Computed values

compound & space group & system & theory & remark & result & expt. \\
\hline
fluorite-type CoSi2 & Fm-3m & +2% biaxial strain in the (110) plane & HSE & - & calculated bandgap energy 0.0 eV & - \\
Ti5Cu3Co2 & P3m1 & - & r²SCAN & - & mass density 6.370 g/cm³; average nearest-neighbor distance 2.604 Å; unit-cell parameter a 2.781 Å; c 21.32 Å; average nearest-neighbor distance at the 12-coordinate Co site 2.658 Å & - \\
Na3Ca3GaP4 & P6_3mc & - & r²SCAN & - & average volume per atom 23 Å^3/atom & volume = 23.31 Å³/atom (200 K, diffraction) \\
Sr3InP3 & Pnma & - & r2SCAN and r2SCAN+rVV10 & - & high-frequency relative permittivity 7.86; ionic contribution to the dielectric constant 8.07; refractive index n 2.80; birefringence magnitude 0.138; below-bandgap Fresnel reflectance 0.225; electronic polarisability 31.8 Å³ per formula unit & - \\
ordered Sr0.8Ca0.2S & I4/mmm & absolute temperature 300 K & r2SCAN+rVV10 & - & cubic anharmonicity of the forces at classical thermal amplitudes as a percentage of the harmonic term 17; percentage of the inverse lifetime of heat-carrying phonons due to four-phonon collisions 8; tunnelling contribution as a percentage of thermal conductivity 3 & - \\
MgPtO3 & R-3 & temperature: 300 & HSE & - & c-axis κl at T = 300 K obtained by solving the BTE at the HSE06 level 13.36 W/(m·K) & - \\
TbPO4(100)/GaS(0001) junction & - & - & r2SCAN+rVV10 with HSE06 band edges & 4f levels left out & valence band step from GaS to TbPO4 -2.45 eV; conduction band step from GaS to TbPO4 3.18 eV & - \\
La5Mg4Al & P4/mmm & - & r²SCAN & metallic, and in good metals electrons carry most of the heat & B/G ratio 1.68; longitudinal acoustic velocity 3.83 km s⁻¹; transverse sound velocity 2.20 km s⁻¹; average acoustic velocity 2.45 km s⁻¹; Debye temperature (ΘD) 232 K; theoretical minimum κL 0.47 W/(m·K) & - \\
La4IrPTe2 & P2/m & - & r2SCAN+rVV10 & - & heat of formation -1.6 eV per atom & - \\
ZrTi2Pt3Si3 & P3m1 & - & DFT-LDA & - & calculated Eg (direct) 1.341 eV & - \\
BaCa2Au3 & Cmmm & - & r²SCAN & - & N(EF) with SOC 0.59 per eV per atom & - \\
Ge3PO4F3 & P1 & - & r²SCAN & - & lowest optical-branch frequency at the BZ center (negative for an imaginary mode) 55.60 cm⁻¹; mean high-frequency relative permittivity 2.920; polarization-averaged long-wavelength refractive index 1.709 & - \\